Simulation summary

tetragonal CoNiAg$_{4}$ (P4/mmm, #123) was studied in PBEsol+DMFT, where its largest lasting moment of a d shell in the paramagnet equals 1.812 μB and its largest instantaneous moment of a d shell equals 1.928 μB.
Within r2SCAN, rhombohedral YSc(BO$_{3}$)$_{2}$ (R$\bar{3}$, #148) is found to have a formation energy of -3.3 eV/atom.
Within r2SCAN, hexagonal LaZn$_{2}$ (P6/mmm, #191) is found to have a formation energy of -0.4 eV/atom. Experimentally, LaZn2 (Imma) has a formation enthalpy of -101 kJ/mol (at 298 K, by solution calorimetry in tin).
Within r2SCAN+U, ZnGaCrO4 (Imma) (at 300 K) is found to have a lattice thermal conductivity of 28 W/(m K), an isotopically pure lattice thermal conductivity of 29 W/(m K), a lattice thermal conductivity in 100 nm grains of 11 W/(m K), a lattice thermal diffusivity of 9.5 mm²/s, an isochoric heat capacity of 2.97 MJ/(m³ K) and a heat capacity weighted anharmonic linewidth percent of frequency of 0.99.
orthorhombic Y$_{5}$ZrPt$_{6}$ (Immm, #71) was studied in r2SCAN, where its absorption of a small sphere in water (400 to 700 nm) equals 26 μm²/μm³ and its absorption of a small sphere in water (700 to 1350 nm) equals 8.3 μm²/μm³.
BaMg2As2 (Fddd) was studied in r2SCAN+rVV10, where its nearest neighbours (Mg–As) equals 2.60 Å and its nearest neighbours (Ba–As) equals 3.28 Å.
Within r2SCAN, cubic Co$_{8}$IrS$_{8}$ (Fm$\bar{3}$m, #225) is found to have a shear modulus of 78.7 GPa, a Young's modulus of 195 GPa, a Poisson ratio of 0.24, a density of 6.46 g/cm³ and a hydrostatic bulk modulus of 125 GPa.
The point defect P$_\text{S}$ in rhombohedral RbPt$_{2}$S$_{3}$ (R$\bar{3}$m, #166) was studied in r2SCAN with HSE06 band edges, where its transition level above valence band (+1/0) equals 0.74 eV, its transition level below conduction band (+1/0) equals 1.43 eV, its transition level above valence band (0/-1) equals 1.32 eV and its transition level below conduction band (0/-1) equals 0.84 eV.
PtSe2 (P-3m1) was studied in r2SCAN, where its magnetic moment equals 0.0 μB/atom.
The 193Ir Mössbauer resonance in monoclinic Co$_{2}$Ir (C2/m, #12) was studied in r2SCAN, where its isomer shift against Ir metal (Ir) equals 0.60 mm/s.
triclinic Pd$_{2}$CrO$_{6}$ (P$\bar{1}$, #2) (for T = 300 K) was studied in r2SCAN+rVV10, where its lattice thermal conductivity (a) equals 34 W/(m K), its lattice thermal conductivity (b) equals 12 W/(m K) and its lattice thermal conductivity (c) equals 18 W/(m K).
monoclinic RbFeCrS$_{3}$ (P2$_{1}$/m, #11) was studied in r2SCAN, where its field gradient Vzz (Rb) equals -5.02 ×10²¹ V/m², its field gradient's asymmetry (Rb) equals 0.70, its quadrupole coupling size (Rb) equals 16.2 MHz, its highest NQR line (Rb) equals 8.73 MHz, its field gradient Vzz (Fe) equals -3.38 ×10²¹ V/m² and its field gradient's asymmetry (Fe) equals 0.09.